Computed values

- Li4Ca(BO3)2 (space group Pnnm): r2SCAN meta-GGA magnetic moment 0.00 μB/atom
- Fe4Ir2InSi (space group P-4m2): r2SCAN meta-GGA magnetic moment 1.43 μB/atom
- orthopyroxene manganese metagermanate: HSE06+D3 (remark: D3 may have made this false; in its own antiferromagnetic order) magnetic moment 0.00 μB/atom
- Co5Pt (space group No. 123): r2SCAN meta-GGA magnetic moment 1.64 μB/atom
- LiPt6Zn2 (space group No. 136): r2SCAN meta-GGA magnetic moment 0.00 μB/atom
- Eu3S9Sb4 (space group No. 62): DFT (PBE) magnetic moment 1.29 μB/atom
- Mg3SiO4F2 (space group Pnma): r2SCAN+rVV10 magnetic moment 0.00 μB/atom
- CaCd2NpO6 (space group R3): r2SCAN meta-GGA magnetic moment 0.10 μB/atom
- AlBiLa6 (space group No. 123): r2SCAN meta-GGA magnetic moment 0.03 μB/atom
- ordered W0.5Mo0.5S2 (space group No. 51): HSE06+D3 magnetic moment 0.00 μB/atom
- BBiNi (space group No. 129): r2SCAN+rVV10 magnetic moment 0.00 μB/atom
- Fe13Ir3 (space group No. 38): r2SCAN meta-GGA magnetic moment 2.39 μB/atom
- Fe2O6W (space group No. 136): r2SCAN+U magnetic moment 0.00 μB/atom
- V3B7O13I (space group F-43c): r2SCAN+U (remark: the magnetic order is undecided) magnetic moment 0.38 μB/atom
- Li2Cu2O(SO4)2 (space group P42/m): r2SCAN+U magnetic moment 0.00 μB/atom
- CuF3Fr (space group No. 127): r2SCAN meta-GGA magnetic moment 0.00 μB/atom
- Bi2MoO5Cl2 (space group C2/m): r2SCAN+rVV10 magnetic moment 0.00 μB/atom
- Hf3Co2Zn3 (space group P-62m): r2SCAN meta-GGA magnetic moment 0.00 μB/atom
- Cl6CrNaRb2 (space group No. 225): r2SCAN+U+rVV10 magnetic moment 0.00 μB/atom
- Sb3ScTe6 (space group No. 14): r2SCAN+rVV10 magnetic moment 0.00 μB/atom
- Sr2CoSbO6 (space group I4/mmm): r2SCAN+U magnetic moment 0.00 μB/atom
- O6PtY2Zr (space group No. 12): r2SCAN meta-GGA magnetic moment 0.00 μB/atom
- Co6Ga5Al (space group Cmmm): r2SCAN meta-GGA magnetic moment 0.00 μB/atom
- ThCr2Si2-type Co2LaSi2: r2SCAN meta-GGA magnetic moment 0.00 μB/atom
- Bi2O6Os (space group No. 136): r2SCAN meta-GGA magnetic moment 0.00 μB/atom
- 1T-niobium ditelluride: r2SCAN+rVV10 magnetic moment 0.00 μB/atom
- BMnW (space group No. 62): r2SCAN meta-GGA magnetic moment 0.64 μB/atom
- C14 ScFe2 (space group P63/mmc): DFT (PBE) magnetic moment 0.89 μB/atom [experiment: net moment 0.773 μB/atom (at 4 K, from magnetisation isotherms, on a powder)]
- CoNi3 (space group No. 139): HSE06 hybrid DFT magnetic moment 1.07 μB/atom [experiment: CoNi3 (alloy, Fm-3m): saturation moment per atom 0.9625 μB (magnetic induction)]
- AlB2Mn5Ta2 (space group No. 127): r2SCAN meta-GGA magnetic moment 0.74 μB/atom
- aluminum arsenite (AlAsO3) (space group No. 148): r2SCAN+D4 magnetic moment 0.00 μB/atom
- AlLi2Pt (space group No. 216): r2SCAN meta-GGA magnetic moment 0.00 μB/atom